DFT results

Formula; Symmetry; Theory; Calculated smallest valence-to-conduction band separation at the same k-point [eV]; measured
orthorhombic EuCdGeS₄; Ama2, #40; B3LYP; 2.53; band gap = 2.5 eV